At the r2SCAN + spin-orbit coupling level, CB electrons in C<sub>12</sub>H<sub>6</sub>N<sub>4</sub>O<sub>2</sub>Zn (space group Pc) (remark: The electrons are so heavy that they may hop rather than move in bands, which the calculation assumes) shows a maximum PF/τ at 300 K of 7.2 ×10¹⁰ W/(m K² s), a maximum PF/τ at 600 K of 6.6 ×10¹⁰ W/(m K² s) and a maximum PF/τ at 900 K of 5.5 ×10¹⁰ W/(m K² s).
According to r2SCAN + spin-orbit coupling, Bi<sub>4</sub>GeSe<sub>7</sub> (space group P-3m1) (remark: The undoped crystal's own electrons and holes change the coefficient by 10 μV/K or more up to 10¹⁸ per cm³ at 300 K, up to 10¹⁹ at 600 K and up to 10²⁰ at 900 K, and the second set's often at heavier doping and lower temperature too. Those values, of which some even have their sign reversed, hang on the gap, and on giving electrons and holes the same relaxation time. r2SCAN usually makes a gap too narrow. HSE06 gives these bands a gap of 0.23 eV) has an intrinsic S<sub>aa</sub>(300 K) of -82 μV K⁻¹, a c-axis Seebeck coefficient α<sub>c</sub> (undoped, T = 600 K) of 235 μV K⁻¹ and a c-axis Seebeck coefficient α<sub>c</sub> (undoped, T = 900 K) of 258 μV K⁻¹.
At the HSE06 level, Al<sub>3</sub>Ga<sub>2</sub>N<sub>6</sub>Sc (space group P3m1) shows a calculated direct band gap of 4.336 eV.
According to vdW-DF-cx, Bi substituting for Cu in chalcopyrite CuGaTe2 (space group I-42d) (1 in 8) (remark: doubtful: it includes the strain energy of another functional's geometry) has a substitution energy E<sub>sub</sub> of 2.16 eV.
At the rVV10 level, At<sub>3</sub>Br<sub>5</sub>Hg<sub>4</sub> (space group Cm) shows a volume of 35.6 A^3/atom.
According to r2SCAN, Ag<sub>3</sub>Sr<sub>4</sub>Zn (space group Pmm2) has an unscreened plasma energy of the conduction electrons of 3.65 eV, a smallest principal value of unscreened ħω_p of 3.00 eV, a lowest bulk plasmon energy of 4.30 eV, a spectral width of the transmission window above the plasmon of 0.00 eV, a plasmonic quality factor −ε<sub>1</sub>/ε<sub>2</sub> at 633 nm of 0.85 and a solar absorptance α<sub>s</sub> (opaque) of 31 %.
According to r2SCAN+U, Cu<sub>6</sub>FeO<sub>8</sub> (space group Fm-3m) has a magnetization M of 0.27 Bohr magnetons per atom.
At the r2SCAN level, FeSc<sub>2</sub>Zn<sub>6</sub> (space group C2/m) shows a N(E<sub>F</sub>) of 0.47 per eV per atom.
At the r2SCAN level, CaRh6SiAs3 (space group P-6m2) shows a Rh–As nearest-neighbor distance of 2.44 Å, a Rh–Si nearest-neighbor distance of 2.47 Å and a Ca–As nearest-neighbor distance of 3.00 Å.
According to r2SCAN, P<sub>2</sub>TiW (space group Imm2) has a Ti-3d N(E<sub>F</sub>) per eV per Ti atom of 0.15, a W-5d N(E<sub>F</sub>) per eV per W atom of 0.13 and a P-3p N(E<sub>F</sub>) per eV per P atom of 0.021.
At the r2SCAN+rVV10 level, MoTeS on WTeSe shows a binding energy E<sub>b</sub> of 17.85 meV Å⁻², an interlayer distance of 3.407 Å and an interface dipole (ID) of 0.113 eV.
According to HSE06, In<sub>i</sub> in cubic ZIS (space group Fd-3m) has a charge-state transition level (3+/2+) referenced to the VBM of 1.44 eV, a charge-state transition level (3+/2+) under the CBM of 0.92 eV, a charge-state transition level (2+/1+) referenced to the VBM of 1.57 eV, a charge-state transition level (2+/1+) under the CBM of 0.80 eV, a charge-state transition level (1+/0) referenced to the VBM of 2.35 eV and a charge-state transition level (1+/0) under the CBM of 0.01 eV.
At the r2SCAN level, Mn<sub>2</sub>RhZr<sub>3</sub> (space group P4/mmm) shows a Zr-4d N(E<sub>F</sub>) per eV per Zr atom of 0.77, a Mn-3d N(E<sub>F</sub>) per eV per Mn atom of 0.83 and a Rh-4d N(E<sub>F</sub>) per eV per Rh atom of 0.42.
At the r2SCAN level, Pb<sub>Ga</sub> in Heusler Co<sub>2</sub>FeGa (1 in 8) shows a substitution energy E<sub>sub</sub> of 2.52 eV.
At the r2SCAN level, zircon terbium vanadate (at 300 K) shows a size of cubic forces relative to harmonic forces in per cent for classical thermal motion of 14, a percentage share of four-phonon interactions in the scattering of heat-conducting phonons of 6 and an off-diagonal contribution to lattice thermal conductivity in percent of 4.
According to r2SCAN, hexagonal Ru$_{3}$CeSi$_{2}$ (space group P6/mmm) has a local magnetic moment on Ce of 0.66 μB and a local magnetic moment on Ru of -0.10 μB.
At the r2SCAN level, Cu<sub>6</sub>NiZn (space group P4/mmm) (remark: metallic, and in good metals electrons carry most of the heat) shows a κ<sub>el</sub> at 300 K from the Wiedemann–Franz relation of 180 W/mK, a bulk-to-shear modulus ratio of 2.83, a longitudinal speed of sound of 5.14 km s⁻¹, a transverse sound velocity of 2.52 km s⁻¹, an average sound velocity of 2.83 km s⁻¹, a Debye temperature of 373 K and a minimum lattice contribution to the thermal conductivity of 1.1 W/mK.
At the r2SCAN+rVV10 level, amorphous aluminum calcium oxynitride (Ca/(Al+Ca) = 0.2, N/(N+O) = 0.41) (remark: a learned potential made the glass) shows a density ρ of 3.036 g/cm3, a Young's modulus of elasticity of 154.415 GPa, a mean coordination of the cations of 4.513, an average bond length of 1.999 Å and a formation energy of -2.418 eV/atom.
According to fully quasi-harmonic phonons in HSE06 (with r2SCAN's k-mesh correction), Al<sub>2</sub>Ni<sub>6</sub>Y<sub>3</sub> (space group Im-3m) has a HSE06 fully quasi-harmonic mean linear CTE at 300 K of 12.1 10⁻⁶/K.
At the HSE06 level, Br<sub>10</sub>CoSc<sub>6</sub> (space group P-1) shows a calculated bandgap of 0.97 eV.
At the r2SCAN level, AlFe<sub>2</sub>Pd<sub>5</sub> (space group Pbam) shows a magnetization M of 0.00 Bohr magnetons per atom.
At the r2SCAN+rVV10 level, C8H16Cl2O4Pu (space group P-1) shows a calculated bandgap of 1.48 eV.
At the r2SCAN+rVV10 with HSE06 band edges level, monoclinic CuAl(11-2) on top of tetragonal AgInS<sub>2</sub>(101) (remark: this method failed a lab check: a barrier's change between two metals on one substrate) shows an E<sub>c</sub> − E<sub>F</sub> at the interface of 0.12 eV and an E<sub>F</sub> − E<sub>v</sub> at the interface of 1.33 eV.
In the lab, unstrained V2O5 (Pmmn) shows a smallest direct gap of 2.3 eV (powder, diffuse reflectance). According to r2SCAN, high-pressure δ-vanadium(V) oxide (+1.5% biaxial strain in the (010) plane) has a calculated direct band gap of 1.784 eV.